DFT results

With r2SCAN+rVV10, quasi-harmonic to first order, at constant pressure, with the electrons' part, if any, we obtain for ordered In₀.₇₅Al₀.₂₅N [I-42m, tetragonal] a Cp(300 K) from r2SCAN of 36.8 J/(mol K). With DFT (r2SCAN), we obtain for Mg₂PtCu [Fm-3m, cubic] an E above hull of 29 meV/atom, a crystal binding energy relative to isolated atoms of 3.78 eV per atom, a total density of states (TDOS) at EF of 0.30 per eV per atom, a band-structure Sommerfeld coefficient γ_band of 2.88 mJ/(mol K²), a mass per unit volume of 8.33 g/cc and a DFT+SOC formation energy of -0.509 eV per atom. With PBEsol+DMFT, we obtain for Cr₄ZnGa [P4/nmm, tetragonal] (remark: not the ground state) an electronic heat capacity coefficient of 25.866 mJ/(mol K²). With DFT (r2SCAN), we obtain for Ca3ZnO [Pm-3m] an E above hull of 55 meV/atom, a crystal binding energy relative to isolated atoms of 3.45 eV per atom, a total density of states (TDOS) at EF of 0.52 per eV per atom, a band-structure Sommerfeld coefficient γ_band of 6.10 mJ/(mol K²) and a mass per unit volume of 3.02 g/cc. Calculations on amorphous SiTeSe (atomic ratio Si:Te:Se = 12:49:39) with r2SCAN+rVV10 (remark: a learned potential made the glass) yield a vibrational entropy (300 K) of 5.40 k_B per atom and a ZPE of 25.5 meV/atom. Calculations on SrSnP [P4/nmm, tetragonal] with PBEsol + spin-orbit coupling yield a superconducting energy gap of 0.065 meV, a λL of 59 nm, a superconducting coherence length of 1800 nm, a phonon-enhanced Sommerfeld coefficient of 2.8 mJ/(K² mol of formula units), a density of states at the Fermi level for both spins of 0.27 per eV per atom and a Drude plasma frequency of 4.1 eV. In experiments on it, the Sommerfeld coefficient is 2.769 mJ/(mol K²) (by heat capacity, on a single crystal). With PBEsol+DMFT, we obtain for beta-CoGa (at a pressure of 3 GPa) an electronic heat capacity coefficient of 3.596 mJ/(mol K²). With DFT (r2SCAN), we obtain for Cu2Au2Sn [P4/mbm] an E above hull of 89 meV/atom, a crystal binding energy relative to isolated atoms of 3.57 eV per atom, a total density of states (TDOS) at EF of 0.25 per eV per atom, a band-structure Sommerfeld coefficient γ_band of 2.90 mJ/(mol K²), a mass per unit volume of 12.95 g/cc and a DFT+SOC formation energy of 0.009 eV per atom. With r2SCAN, harmonic, at constant volume, we obtain for SiO2 [P61] a harmonic heat capacity CV at 298 K (r2SCAN) of 44.4 J/(mol K). In the lab, SiO2 (P3121) shows a heat capacity of 44.4 J/(mol K) (298.15 K, evaluated compilation). Calculations on Hg₂GeO₄ [Fddd, orthorhombic] with r2SCAN+rVV10 yield a CV,m at 50 K of 45.5 J/(mol K), a CV,m at 100 K of 79.8 J/(mol K), a CV,m at 200 K of 118.3 J/(mol K), a CV,m at 298 K of 138.6 J/(mol K), a CV,m at 600 K of 163.1 J/(mol K) and a CV,m at 1000 K of 170.1 J/(mol K). With DFT (r2SCAN), we obtain for Eu₂Y₃S₆ [C2/m, monoclinic] an E above hull of 1 meV/atom, a crystal binding energy relative to isolated atoms of 5.56 eV per atom, a total density of states (TDOS) at EF of 0.22 per eV per atom, a band-structure Sommerfeld coefficient γ_band of 5.7 mJ/(mol K²) and a mass per unit volume of 4.63 g/cc. With PBEsol+DMFT, we obtain for Co₅Al [P4/mmm, tetragonal] an electronic heat capacity coefficient of 203.34 mJ/(mol K²). Calculations on YRh₂Ir [R-3m, rhombohedral] with DFT (r2SCAN) yield an E above hull of 54 meV/atom, a crystal binding energy relative to isolated atoms of 6.11 eV per atom, a total density of states (TDOS) at EF of 0.91 per eV per atom, a band-structure Sommerfeld coefficient γ_band of 8.60 mJ/(mol K²), a mass per unit volume of 11.71 g/cc and a DFT+SOC formation energy of -0.588 eV per atom. Calculations on Nb₂CoNi₃ [P6₃/mmc, hexagonal] with DFT (r2SCAN) yield an E above hull of 88 meV/atom, a crystal binding energy relative to isolated atoms of 5.40 eV per atom, a total density of states (TDOS) at EF of 1.29 per eV per atom, a band-structure Sommerfeld coefficient γ_band of 18.30 mJ/(mol K²) and a mass per unit volume of 9.11 g/cc. Calculations on NbS2Cl2 [C2/m] with r2SCAN+rVV10 yield a CV,m at 50 K of 21.5 J/(mol K), a CV,m at 100 K of 57.0 J/(mol K), a CV,m at 200 K of 95.5 J/(mol K), a CV,m at 298 K of 109.0 J/(mol K), a CV,m at 600 K of 120.5 J/(mol K) and a CV,m at 1000 K of 123.0 J/(mol K). With DFT (r2SCAN), we obtain for AgGe2SiAs4 [Fmm2] an E above hull of 111 meV/atom, a crystal binding energy relative to isolated atoms of 3.31 eV per atom, a total density of states (TDOS) at EF of 0.19 per eV per atom, a band-structure Sommerfeld coefficient γ_band of 3.60 mJ/(mol K²) and a mass per unit volume of 5.17 g/cc.